When Ti4PtIn (space group C2/m, no. 12) is calculated with r2SCAN, the electronic density of states N(EF) with SO coupling is 0.66 per eV per atom.
We ran r2SCAN on Zr3AuC2 (space group P63/mmc) and found that its λ at the reflectance dip is 450 nm and its reflectance at the dip minimum is 44 %.
We ran r²SCAN+rVV10 with HSE06 band edges on orthorhombic YCuS2(001) deposited on rhombohedral InSe(0001) and found that its valence band offset (film relative to the substrate) is -0.21 eV and its conduction band offset (film relative to the substrate) is 1.32 eV.
When stannite copper cadmium tin selenide (space group I-42m, no. 121) (sheared by +6.75% between the [100] and [001] axes) is calculated with HSE06, the computed bandgap energy is 0.5 eV. In experiments on unstrained Cu2CdSnSe4 (tetragonal, I-42m), the band gap is 0.96 eV.
We ran HSE06 on Hg2GeSiP4 (space group I-4, no. 82) and found that its computed bandgap energy is 1.4 eV.
When ZrPt2Zn (space group Fm-3m, no. 225) is calculated with HSEsol, the DOS within ~0.2 eV of EF is 0.386 states/eV per atom and the mean carrier speed at the Fermi energy is 8.422 10⁵ m/s.
We ran r2SCAN on Zr3Au2Zn9 (space group Immm, no. 71) and found that its 4d-projected electron count per Zr site in the occupied bands is 3.6, its occupied Zr 4d band center relative to the Fermi level is -1.85 eV, its 5d-projected electron count per Au site in the occupied bands is 9.7, its occupied Au 5d band center relative to the Fermi level is -5.30 eV, its 3d-projected electron count per Zn site in the occupied bands is 10 and its occupied Zn 3d band center relative to the Fermi level is -7.51 eV.
When electrons in Ba3ZnTa2O9 (space group P-3m1) is calculated with HSE06 + spin-orbit coupling, the Seebeck coefficient at 900 K and a carrier concentration of 1e+18 cm⁻³ is -709 μV/K, the Seebeck coefficient at 900 K and a carrier concentration of 1e+19 cm⁻³ is -511 μV/K, the Seebeck coefficient at 900 K and a carrier concentration of 1e+20 cm⁻³ is -322 μV/K and the Seebeck coefficient at 900 K and a carrier concentration of 1e+21 cm⁻³ is -166 μV/K.
When Cu7Ag (space group Fm-3m, no. 225) is calculated with r2SCAN, the 3d-projected electron count per Cu site in the occupied bands is 9.8, the occupied Cu 3d band center relative to the Fermi level is -2.88 eV, the 4d-projected electron count per Ag site in the occupied bands is 9.8 and the occupied Ag 4d band center relative to the Fermi level is -5.66 eV.
We ran r²SCAN+D3(BJ) on C8H6N2S6 (space group P21/c, no. 14) (pressure: 1.5 GPa) and found that its unit cell dimension a is 3.786 Å, its b is 9.712 Å, its length of lattice vector c is 14.69 Å, its density is 1.993 g/cm³, its average nearest-neighbor distance ⟨dNN⟩ is 1.350 Å and its shortest C–X distance (X in the first shell) is 1.084 Å. As measured, C8H6N2S6 (P21/c) has a = 4.046, b = 9.986, c = 14.858 Å (single crystal, 150 K, single-crystal X-ray diffraction, on the paper's own axes).
We ran HSE06 on Sn on Bi's site in Bi(HSeO3)(SeO3) (space group Cc) and found that its (1+/1−) thermodynamic transition level above the valence band edge is 2.60 eV and its (1+/1−) thermodynamic transition level below the conduction band edge is 2.27 eV.
We ran r²SCAN+rVV10 on orthorhombic Ir3Si4(100) on top of orthorhombic CaZrO3(010) and found that its minimum distance across the interface d_min is 1.68 Å and its interfacial dipole shift is 1.57 eV.
When Bi6MnSe10 (space group R-3m) is calculated with r²SCAN+rVV10 (remark: without LO-TO splitting), the highest Γ-point phonon frequency is 187 cm-1.
When Sr2Ca3As3 (space group P63/mcm, no. 193) is calculated with r²SCAN+rVV10, the density is 3.77 g/cm³.
When a self-localized hole in BeCdSi2P4 (space group I-4, no. 82) is calculated with r2SCAN (remark: no self-trapped carrier was found), the self-trapping energy is 0.00 eV.
When Hf3Mn2Al (space group P4/mmm, no. 123) is calculated with r2SCAN, the optical dielectric constant (real part, 633 nm) is 21 and the imaginary permittivity ε″ at 633 nm is 25.